AlPdCa (space group Pbcm) by DFT (r2SCAN) -> resistivity at 300 K with current parallel to a 48 μΩ cm, 300 K resistivity in the b direction 11 μΩ cm, resistivity ρc at T = 300 K 22 μΩ cm
VY₃Na₄O₈ (space group C2/m) by r²SCAN+U -> electron density-of-states effective mass 5.4 m0, conduction band effective density of states Nc at 300 K 3.2e+20 per cm³, ΔE to next CB (same spin) 1.08 eV, m*_DOS,h 25 m0, effective DOS Nv (T = 300 K) 3.1e+21 per cm³, ΔE to next VB (same spin) 0.00 eV
CuSO₄ (space group I-4) by RPA@r²SCAN -> formation energy from the elements -1.2 eV per atom [experiment: CuSO4 (orthorhombic, Pnma): formation enthalpy -771.4 kJ/mol]
Fe₃Ta₄ (space group I4/mmm) by DFT (r2SCAN) -> formation energy from the elements 0.0 eV per atom
Zr₇Sr₂O₁₆ (space group R-3), Cl-for-O substitution, site 18f at 0.01 0.28 0.96, in the growth that favours it most by r²SCAN with HSE06 band edges -> ΔEf(q = +1) with the Fermi energy at the VBM -1.81 eV, ΔEf(q = -1) with the Fermi energy at the VBM 7.12 eV
La2RhIr3As4 (space group P-4m2) by DFT (r2SCAN) -> magnetic moment 0.1 μB/atom
GdRbO₂ (space group R-3m) by DFT (r2SCAN) -> electron density-of-states effective mass 1.3 m0, conduction band effective density of states Nc at 300 K 3.8e+19 per cm³, ΔE to next CB (same spin) 0.59 eV, hole effective mass mp* 4.4 m0, m*_DOS,h 8.9 m0, effective DOS Nv (T = 300 K) 6.6e+20 per cm³
black P (space group Cmce), lattice vacancy by hybrid DFT (HSE06) -> acceptor ionization energy (−/0) 0.02 eV
cubic Si₃N₄ by hybrid DFT (HSE06) (remark: without LO-TO splitting) -> highest Γ-point phonon frequency 997 cm⁻¹ [experiment: Si3N4 (P63/m): highest zone-centre phonon 1047 cm⁻¹ (Raman)]
Zn₂IrCa (space group Cmcm) by DFT (r2SCAN) -> width of the hyperbolic frequency range 0.00 eV, interband ε2 averaged over 800–2500 nm 33
GaAgO₂ (space group I-42d) by SCAN+rVV10 -> V/N 13 Å³ per atom [experiment: GaAgO2 (Pna21): volume 13.59 Å³/atom (293 K, diffraction)]
Ag2MnSnBr6 (space group R-3) by r²SCAN+U+rVV10 -> magnitude of the Mn spin magnetic moment with spin-orbit coupling 4.56 Bohr magnetons
Sn₂Li₄Se₃STe₂ (space group P1) by DFT (r2SCAN) (remark: without LO-TO splitting) -> highest Γ-point phonon frequency 375 cm⁻¹
Pt₄Ru₅ (space group I4/mmm) by DFT (r2SCAN) -> ħω_p 5.01 eV, rms band velocity at the Fermi level 4.07 ×10⁵ m/s, ρ·λ 8.81 ×10⁻¹⁶ Ω m², lowest free-carrier plasma energy 4.87 eV, maximum plasma energy ħω_p 5.26 eV, product of bulk resistivity and mean free path (ρ0λ) along the optimal axis 7.80 ×10⁻¹⁶ Ω m²
chalcopyrite AlCuSe₂ (space group I-42d), H interstitial, in the growth that favours it most by r²SCAN with HSE06 band edges -> ΔHf (EF = E_VBM + Eg/2) 1.80 eV
K₂RbCsI₄ (space group P2/m) by r²SCAN+rVV10 -> per-atom electron population of the occupied I(5p) states 5.7, occupied I 5p band center relative to the valence band maximum -0.50 eV